Calculated properties

compound	space group	system	functional	Mn²⁺ emission energy [eV]
Ba2MgC6O6N6	R-3	-	a hybrid's calculation of manganese's light (HSE06 ΔSCF on r2SCAN+U's structure, scaled to measurement)	2.02
SrZnF4	I41/a	-	a hybrid's calculation of manganese's light (HSE06 ΔSCF on r2SCAN+U's structure, scaled to measurement)	2.18
Li2CaMgF6	Iba2	-	a hybrid's calculation of manganese's light (HSE06 ΔSCF on r2SCAN+U's structure, scaled to measurement)	2.32
CaTi(BO3)2	R-3	-	a hybrid's calculation of manganese's light (HSE06 ΔSCF on r2SCAN+U's structure, scaled to measurement)	2.30
magnesium perchlorate (Mg(ClO4)2)	P21/c	-	a hybrid's calculation of manganese's light (HSE06 ΔSCF on r2SCAN+U's structure, scaled to measurement)	2.02
CdP2O6	I-4	-	a hybrid's calculation of manganese's light (HSE06 ΔSCF on r2SCAN+U's structure, scaled to measurement)	2.48
ordered Mg0.25Cd0.75Cl2	R-3m	ion: Mn2+	a hybrid's calculation of manganese's light (HSE06 ΔSCF on r2SCAN+U's structure, scaled to measurement)	1.90
scheelite-type calcium selenate	-	-	a hybrid's calculation of manganese's light (HSE06 ΔSCF on r2SCAN+U's structure, scaled to measurement)	2.56
lime (calcium oxide)	-	-	a hybrid's calculation of manganese's light (HSE06 ΔSCF on r2SCAN+U's structure, scaled to measurement)	2.10
Zn2GeO4	I-42d	-	a hybrid's calculation of manganese's light (HSE06 ΔSCF on r2SCAN+U's structure, scaled to measurement)	2.36